formula; space group; method; average volume per atom [Å³/atom]; experiment
HfRuIrSi2; I-4m2, tetragonal; HSE; 15.2; -
CuFe2Se4; C2/m; HSE; 19.1; -
Ga4Al3PAs6; R3m, rhombohedral; SevenNet-l3i5+D3(BJ) (machine-learned potential); 22.4; -
Hf2N2O; I4/mmm, tetragonal; GGA-PBEsol; 17.1; -
CrMn2Pd; Fm-3m, cubic; PET-OMat-S (machine-learned potential); 14.3; -
Zn2TeSe; P-4m2; HSE06+D3; 24.8; -
Na2FeAlO4; P41, tetragonal; r²SCANh; 13.1; -
PdP2O6; Pmna; r²SCAN; 13.6; volume = 13.41 Å³/atom (diffraction)